We ran DFT (r2SCAN) on Pd6Ag2Ge (space group P-62m) and found that its Re εr at 633 nm wavelength is -7.4 and its Im(ε) at 633 nm is 18.
When InSe(0001) [P-6m2] on ScVO4(100) [I4_1/amd] is calculated with r2SCAN+rVV10, the ideal work of separation is 0.25 J/m², the shortest nearest-neighbour distance across the interface is 3.17 Å and the interface dipole (ID) is 0.08 eV.
When Cd3BeS4 (space group I-42m) is calculated with DFT (r2SCAN) (remark: without LO-TO splitting), the ω_max(Γ) is 484 1/cm.
We ran PET-OMat-S (machine-learned potential) on Ag3Cu (space group I4/mmm) and found that its frequency of the lowest Γ-point optical mode (negative values denote imaginary frequencies) is 97.21 1/cm.
We ran DFT (r2SCAN) on Zr4Co (space group I4/m) and found that its Co local moment is 1.53 μB.
When Ti4CuAlC2 (space group P-6m2) is calculated with DFT (r2SCAN), the electronic density of states at the Fermi level N(EF) is 0.52 per eV per atom.
We ran DFT (r2SCAN) on Zn3(BO3)(PO4) (space group Cm) and found that its largest linear electro-optic coefficient is 1.29 pm/V, its maximum n³r is 6.93 pm/V and its maximum electro-optic figure of merit n³r/ε (ε along the field) is 0.65 pm/V.
When RbGaThBr6 (space group P-31c) is calculated with r2SCAN+rVV10 shifted to the HSE06 gap, the direct optical absorption onset E_onset at 1 μm⁻¹ is 4.50 eV, the computed absorption edge offset above Eg is 0.02 eV, the direct optical absorption onset E_onset at 10 μm⁻¹ is 4.65 eV, the direct-transition absorption coefficient α(589 nm) is 0.00 per μm and the ideal solar conversion efficiency of a 0.5 micron thick PV cell without phonon-assisted absorption is 0.0 %.
When La3YCo (space group C2/m) is calculated with DFT (r2SCAN), the hyperbolic window width is 0.00 eV and the average interband contribution to Im(ε) in the 800–2500 nm range is 39.
When Ga3Mg on amorphous SiO2 is calculated with r2SCAN with HSE06 band edges (remark: a learned potential made the glass; doubtful), the Schottky barrier to the valence band is 5.584 eV.
When FrTiSe2 (space group C2/c) is calculated with r2SCAN+rVV10, the electron DOS effective mass is 5.7 m_e, the NC (300 K) is 3.4e+20 per cm³, the energy of the next same-spin conduction band above the lowest conduction band is 0.16 eV, the hole effective mass is 6.9 m_e, the hole DOS effective mass is 13 m_e and the Nv at 300 K is 1.1e+21 per cm³.
We ran DFT (r2SCAN) on EuAuP (space group P63/mmc) and found that its computed energy band gap is 0.0 eV.
When CsFe2P5O16 (space group Pc) is calculated with r2SCAN+U, the volume per atom is 14 Å3/atom.
When Ti4NbCu3 (space group P4/mmm) is calculated with DFT (PBEsol), the net magnetization is 0.2 Bohr magnetons per atom.
When the point defect N_O in Ca2Zr3O8 (space group C2/m) (on the 4i (0.1, 0, 0.41) site) is calculated with r2SCAN with HSE06 band edges, the (+3/+2) defect level below the bottom of the conduction band is 4.86 eV, the (+2/+1) defect level above the top of the valence band is 0.96 eV, the (+2/+1) defect level below the bottom of the conduction band is 4.44 eV, the (+1/0) defect level above the top of the valence band is 1.29 eV and the (+1/0) defect level below the bottom of the conduction band is 4.10 eV.
We ran DFT (PBEsol) on CABB double perovskite (at a pressure of 3 GPa) and found that its a is 10.87 Å, its density is 5.500 g/cc, its average nearest-neighbor distance is 2.904 Å, its minimum distance from Cs to its nearest neighbors is 3.842 Å, its longest Cs–X distance (X = first-shell neighbor) is 3.842 Å and its volume change is -8.410 %. Experiment gives Cs2AgBiBr6 (cubic double perovskite, Fm-3m) at ambient pressure a = 11.25 Å (powder X-ray diffraction).